Calculated properties

According to SevenNet-0 (machine-learned potential), CsZnBiBr6 [P312] has a volume of 41.1 Å³/atom.
According to r2SCAN, InS2Tl-III has a volume of 24.2 Å³/atom. Measurements on it find a volume of 23.43 Å³/atom (diffraction).
According to HSEsol, tetragonal BIrMgNi2 [P4/mmm] has a volume of 11.7 Å³/atom.
According to r2SCAN, CsCl-type CoHf has a volume of 15.9 Å³/atom. When it is measured, the volume is 15.84 Å³/atom (diffraction).
At the MACE-MPA-0 (machine-learned potential) level, K2NaBi [P63/mmc] (-2% biaxial strain in the (0001) plane) shows a volume of 39.8 Å³/atom.
At the r2SCAN+rVV10 level, K2TlBSe3 [P21/m] shows a volume of 28.8 Å³/atom.
At the LDA level, monoclinic ordered SnSe0.5S0.5 [Pm] shows a volume of 23.8 Å³/atom.
According to HSE06, trigonal As38B38BeTe [P3] has a volume of 13.8 Å³/atom.
According to PBEsol, tetragonal Al2GaV5 [I4/mmm] has a volume of 13.6 Å³/atom.
According to r2SCAN+rVV10, RbHf2Br9 [P2/c] has a volume of 32.3 Å³/atom.
At the SCAN+rVV10 level, tetragonal HfN2Zn [I41/amd] shows a volume of 11.1 Å³/atom.
At the r2SCAN+rVV10 level, orthorhombic CdCsTe3Tm [Cmcm] shows a volume of 36.3 Å³/atom. In experiments on CdCsTe3Tm (Cmcm), the volume is 36.54 Å³/atom (293 K, diffraction).
According to r2SCAN+rVV10, tetragonal BaBi2Ga2 [I4/mmm] has a volume of 29.2 Å³/atom.
According to PET-OMat-S (machine-learned potential), orthorhombic Te2V [Pnnm] (remark: not the ground state) has a volume of 25.1 Å³/atom. In experiments on Te2V (C2/m), the volume is 24.47 Å³/atom (diffraction).
At the r2SCAN level, trigonal As4EuMg5 [P-3m1] shows a volume of 22.7 Å³/atom.
At the r2SCAN level, BiGaTeO6 [P312] shows a volume of 12.8 Å³/atom.